Simulation summary

Sc2CoAl3 [P63/mmc], neutral Co-on-Sc antisite, 36-atom cell
functional: HSE
remark: doubtful
net spin moment of the cell: 5.517 μB

N1 Sn1 Ti2 [R3m, #160]
functional: r²SCAN
plasma frequency: 4.50 eV
rms Fermi velocity: 4.55 ×10⁵ m/s
resistivity times mean free path: 12.6 ×10⁻¹⁶ Ω m²
lowest plasma frequency: 2.61 eV
highest plasma frequency: 5.20 eV
resistivity times mean free path along best axis: 9.71 ×10⁻¹⁶ Ω m²

Co3 Gd2 Zn14 [R3̄m, #166]
functional: r²SCAN
mean Bader basin volume (Gd): 18.1 Å³
mean Bader basin volume (Co): 13.5 Å³
mean Bader basin volume (Zn): 14.8 Å³

amorphous TiO₂, S dopant on a Ti site (STi), avg. over sites
functional: HSE
remark: this method failed its lab check; a learned potential made the glass
transition level above valence band (+2/0): 3.07 eV
transition level below conduction band (+2/0): 1.17 eV

hexagonal tungsten monocarbide [P6̄m2, #187], p-type carriers
functional: HSE06 + SOC
highest power factor over relaxation time (300 K): 1.2 ×10¹⁰ W/(m K² s)
highest power factor over relaxation time (600 K): 5.8 ×10¹⁰ W/(m K² s)
highest power factor over relaxation time (900 K): 13 ×10¹⁰ W/(m K² s)

Ba2 Sr1 [I4/mmm, #139]
functional: r²SCAN
magnetisation: 0.008 T
spin polarisation at Fermi level: 13 %

Be2SSe [P-4m2], P substituting for S, 1 in 16
functional: LDA
remark: doubtful: the moment doesn't fit the electron count, so bands are partly filled on this k-mesh
net spin moment of the cell: 0.752 μB
largest spin moment on one atom: 0.164 μB

H6 K5 Na1 [C2/m, #12]
functional: r²SCAN
mean electron mass: 0.58 electron masses

Ba1 Ga2 Mg1 [P2₁/m, #11]
functional: r²SCAN
states at the Fermi level per eV per atom of its element (Ba 5d): 0.46
states at the Fermi level per eV per atom of its element (Ga 4s): 0.023
states at the Fermi level per eV per atom of its element (Ga 4p): 0.46

As2 Cs2 Hg1 K2 [R3̄m, #166]
functional: r²SCAN+rVV10 shifted to the HSE06 gap
theoretical onset above band gap: 0.68 eV
onset of direct absorption at 10 per μm: 2.28 eV
direct absorption at 589 nm: 2.3 per μm
efficiency of an ideal solar cell 0.5 μm thick by direct absorption: 15.9 %

EuNpO₄(OH)·H₂O [P1̄, #2]
functional: r²SCAN
nearest neighbours (O–H): 0.97 Å
nearest neighbours (Np–O): 1.89 Å
nearest neighbours (Eu–O): 2.36 Å

Cr1 Mg6 O8 [Fm3̄m, #225]
functional: r²SCAN+U
density: 3.68 g/cm³

K3 Nb1 Se4 [Pnma, #62], As dopant on a Se site (AsSe), on the 4c site with fractional coordinates (0.48, 0.25, 0.08)
functional: HSE
remark: further charges may be stable
transition level above valence band (0/-1): 1.20 eV
transition level below conduction band (0/-1): 1.46 eV

NaBiSnB₁₂C₇N₁₂H₁₆ [P1, #1]
functional: r²SCAN+rVV10
net moment: 0.00 μB per atom

(110) MnP-type iridium monosilicide surface, 7.0 Å thick
functional: r²SCAN
work function: 4.91 eV
lab value: IrSi (Pnma): work function 5.08 eV (photoemission in UHV)

Al6 C3 N2 [R3̄m, #166], B dopant on a C site (BC), 3a site at (0, 0, 0)
functional: HSE
transition level above valence band (0/-1): 0.16 eV
transition level below conduction band (0/-1): 0.25 eV

Nb₄AlC₃ MAX phase
functional: GGA-PBEsol
volume: 12.7 Å³ per atom

zincblende Si₀.₅Ge₀.₅ [F4̄3m, #216], F–F complex (Fᵢ–Fᵢ), ordered mixed crystal
functional: HSE
remark: F_i–F_i(0) can rearrange into a lower defect
net spin moment (charge 0): 0 μB

C1 Ho3 Tl1 [Pm3̄m, #221]
functional: r²SCAN+rVV10
shear modulus: 76 GPa
Young's modulus: 178 GPa

Ga7 La2 Ni1 [I4₁md, #109]
functional: r²SCAN
interband ε2 (3 eV): 19
interband ε2 (5 eV): 7.8

Ag2HgGeSeS3 [Cm], S vacancy, site 4b at 0.37 0.28 0.25
functional: r²SCAN with HSE06 band edges
remark: further charges may be stable
emission width at 300 K (hole capture at charge +1): 0.37 eV

As4 La2 Sr3 [P1, #1]
functional: r²SCAN
density: 4.54 g/cm³
energy above competing phases: 73 meV/atom
cohesive energy: 4.25 eV/atom

NaAuF6 [R-3]
functional: HSE06+BSE
binding energy of the lowest direct exciton: 3.869 eV
energy of the lowest bright exciton: 3.376 eV

Sc3 Se2 Y1 [C2/m, #12]
functional: r²SCAN
states at the Fermi level per eV per atom of its element (Y 4d): 0.47
states at the Fermi level per eV per atom of its element (Sc 3d): 0.58
states at the Fermi level per eV per atom of its element (Se 4p): 0.036